Simulation summary

Ta2MoIr (Fm-3m) by PBEsol => minimum optical phonon frequency ω<sub>min</sub> at the Γ point (imaginary modes negative) 136.0 cm⁻¹
Rb2CdBr4 (I4/mmm) by PBEsol => minimum optical phonon frequency ω<sub>min</sub> at the Γ point (imaginary modes negative) 16.93 cm⁻¹
Mg2SeTe (R-3m) by PBEsol => minimum optical phonon frequency ω<sub>min</sub> at the Γ point (imaginary modes negative) 78.71 cm⁻¹, average electronic part of the relative permittivity 7.940, orientationally averaged refractive index in the long-wavelength limit 2.818
BaSnZnSb<sub>2</sub> (Cmc2<sub>1</sub>), P = 3 GPa by PET-OMAD-S (machine-learned potential) => minimum optical phonon frequency ω<sub>min</sub> at the Γ point (imaginary modes negative) 43.57 cm⁻¹
Mg<sub>3</sub>Zn<sub>3</sub>S<sub>2</sub>Se<sub>4</sub> (Cm), uniaxial [010] strain of +2% by MACE-MPA-0 (machine-learned potential) => minimum optical phonon frequency ω<sub>min</sub> at the Γ point (imaginary modes negative) 51.85 cm⁻¹
molybdenum monoarsenide (P-6m2), lattice parameters set to MoP values by LDA => minimum optical phonon frequency ω<sub>min</sub> at the Γ point (imaginary modes negative) 349.0 cm⁻¹
K<sub>2</sub>TlAsBr<sub>6</sub> (R3), lattice parameters set to K<sub>2</sub>TlAsCl<sub>6</sub> values by r2SCAN => minimum optical phonon frequency ω<sub>min</sub> at the Γ point (imaginary modes negative) 36.56 cm⁻¹, average electronic part of the relative permittivity 5.279, orientationally averaged refractive index in the long-wavelength limit 2.298
α-tin(II) sulfide (Pnma), ε<sub>biax</sub> = +1.2% in the (010) plane by r2SCAN => minimum optical phonon frequency ω<sub>min</sub> at the Γ point (imaginary modes negative) 36.26 cm⁻¹, average lattice thermal conductivity at 300 K 2.805 W/m·K, direction-averaged lattice contribution to the thermal conductivity at 300 K with every element isotopically pure 2.888 W/m·K; vs observed: unstrained SnS (Pnma): thermal conductivity 2.42 W/(m K) (single crystal, 300 K, light flash and DSC)
magnesium selenide (P4<sub>2</sub>/mnm), +1.6% (100) biaxial strain, out-of-plane dimension fixed by PBEsol => minimum optical phonon frequency ω<sub>min</sub> at the Γ point (imaginary modes negative) 32.24 cm⁻¹, average electronic part of the relative permittivity 4.533, orientationally averaged refractive index in the long-wavelength limit 2.129; vs observed: unstrained MgSe (halite type, Fm-3m): refractive index 2.48 (at 589 nm); unstrained MgSe (rock-salt, Fm-3m): electronic permittivity 5.95
LuGaCl<sub>6</sub> (C2) by PET-MAD-S 1.6+D3(BJ) (machine-learned potential) => minimum optical phonon frequency ω<sub>min</sub> at the Γ point (imaginary modes negative) 54.92 cm⁻¹
D022-Mn<sub>3</sub>Ga, +2% strain along the [001] axis, no transverse cell relaxation by PBEsol => minimum optical phonon frequency ω<sub>min</sub> at the Γ point (imaginary modes negative) 161.0 cm⁻¹
K<sub>2</sub>HgSnSe<sub>4</sub> (I-42m), +3% (001) biaxial strain, out-of-plane dimension fixed by PBEsol => minimum optical phonon frequency ω<sub>min</sub> at the Γ point (imaginary modes negative) 36.39 cm⁻¹
Si<sub>7</sub>C (Pmm2) by HSE06 => minimum optical phonon frequency ω<sub>min</sub> at the Γ point (imaginary modes negative) 133.2 cm⁻¹
Hg<sub>4</sub>S<sub>3</sub>Se (R3m) by PBEsol (remark: metallic, and in good metals electrons carry most of the heat; the lattice part leaves out scattering by electrons, so may be too high) => minimum optical phonon frequency ω<sub>min</sub> at the Γ point (imaginary modes negative) 19.09 cm⁻¹, average lattice thermal conductivity at 300 K 0.926 W/m·K, phonon thermal conductivity perpendicular to the c-axis at 300 K 0.974 W/m·K, direction-averaged lattice contribution to the thermal conductivity at 300 K with every element isotopically pure 0.929 W/m·K
double perovskite Ba<sub>2</sub>ScSbO<sub>6</sub>, ε<sub>biax</sub> = +1.5% in the (001) plane by PBEsol => minimum optical phonon frequency ω<sub>min</sub> at the Γ point (imaginary modes negative) 90.89 cm⁻¹, average electronic part of the relative permittivity 4.624, orientationally averaged refractive index in the long-wavelength limit 2.150, linear birefringence (e-ray index minus o-ray index) 0.006
LaTlSSe (P-6m2), lattice parameters set to YTlSSe values by PBEsol => minimum optical phonon frequency ω<sub>min</sub> at the Γ point (imaginary modes negative) 42.69 cm⁻¹, average electronic part of the relative permittivity 8.948, orientationally averaged refractive index in the long-wavelength limit 2.991, linear birefringence (e-ray index minus o-ray index) 0.168
Ir<sub>3</sub>Pd<sub>5</sub> (Cmmm) by PET-MAD-S 1.6 (machine-learned potential) => minimum optical phonon frequency ω<sub>min</sub> at the Γ point (imaginary modes negative) 79.87 cm⁻¹
SrBeSbH (P3m1) by r2SCAN+D4 => minimum optical phonon frequency ω<sub>min</sub> at the Γ point (imaginary modes negative) 123.8 cm⁻¹, average electronic part of the relative permittivity 8.569, orientationally averaged refractive index in the long-wavelength limit 2.927, linear birefringence (e-ray index minus o-ray index) -0.328
BaLaCuSe<sub>4</sub> (I4mm) by r2SCAN => minimum optical phonon frequency ω<sub>min</sub> at the Γ point (imaginary modes negative) 57.45 cm⁻¹
2H-silver aluminum oxide by r2SCAN => minimum optical phonon frequency ω<sub>min</sub> at the Γ point (imaginary modes negative) 47.42 cm⁻¹, average lattice thermal conductivity at 300 K 42.46 W/m·K, phonon thermal conductivity perpendicular to the c-axis at 300 K 45.42 W/m·K, c-axis lattice thermal conductivity at 300 K 36.55 W/m·K, direction-averaged lattice contribution to the thermal conductivity at 300 K with every element isotopically pure 43.02 W/m·K
BaAu2Si2 (I4/mmm) by HSE06 => minimum optical phonon frequency ω<sub>min</sub> at the Γ point (imaginary modes negative) 50.83 cm⁻¹
PbCdSnS<sub>3</sub> (P3m1) by MACE-MPA-0 (machine-learned potential) => minimum optical phonon frequency ω<sub>min</sub> at the Γ point (imaginary modes negative) 44.81 cm⁻¹
indium vanadate-I by r2SCAN => minimum optical phonon frequency ω<sub>min</sub> at the Γ point (imaginary modes negative) 41.18 cm⁻¹, average electronic part of the relative permittivity 3.847, orientationally averaged refractive index in the long-wavelength limit 1.961
NbAu<sub>3</sub> (P4/mmm) by PET-OMat-S (machine-learned potential) => minimum optical phonon frequency ω<sub>min</sub> at the Γ point (imaginary modes negative) 54.97 cm⁻¹
barium zincate (Cmcm) by PBEsol => minimum optical phonon frequency ω<sub>min</sub> at the Γ point (imaginary modes negative) 71.09 cm⁻¹, average lattice thermal conductivity at 300 K 4.173 W/m·K, direction-averaged lattice contribution to the thermal conductivity at 300 K with every element isotopically pure 4.196 W/m·K
NiAs-type SnCu, ε<sub>biax</sub> = -2.4% in the (10-10) plane by HSE06 => minimum optical phonon frequency ω<sub>min</sub> at the Γ point (imaginary modes negative) 110.5 cm⁻¹
Rh<sub>3</sub>In (Pm-3m), lattice parameters set to Pt<sub>3</sub>In values by r2SCAN => minimum optical phonon frequency ω<sub>min</sub> at the Γ point (imaginary modes negative) 92.83 cm⁻¹, EPC constant λ 0.734, average distance an electron travels between collisions at 300 K 3.000 nm
Li2YO6I (R-3), at 4 GPa by r2SCAN => minimum optical phonon frequency ω<sub>min</sub> at the Γ point (imaginary modes negative) 165.2 cm⁻¹, average electronic part of the relative permittivity 3.403, orientationally averaged refractive index in the long-wavelength limit 1.845, linear birefringence (e-ray index minus o-ray index) 0.028
Cu2CdGeSeTe3 (Cm), +1.5% biaxial strain in the (001) plane, other dimensions held by MACE-MPA-0 (machine-learned potential) => minimum optical phonon frequency ω<sub>min</sub> at the Γ point (imaginary modes negative) 47.53 cm⁻¹
In<sub>3</sub>Al<sub>2</sub>Sb<sub>2</sub>As<sub>3</sub> (R3m) by N12 => minimum optical phonon frequency ω<sub>min</sub> at the Γ point (imaginary modes negative) 29.47 cm⁻¹
NbAu4 (I4/m) by PET-OMat-S (machine-learned potential) => minimum optical phonon frequency ω<sub>min</sub> at the Γ point (imaginary modes negative) 68.87 cm⁻¹
Ba<sub>2</sub>SrMg<sub>2</sub>Bi<sub>4</sub> (C2/m) by r2SCAN => minimum optical phonon frequency ω<sub>min</sub> at the Γ point (imaginary modes negative) 46.31 cm⁻¹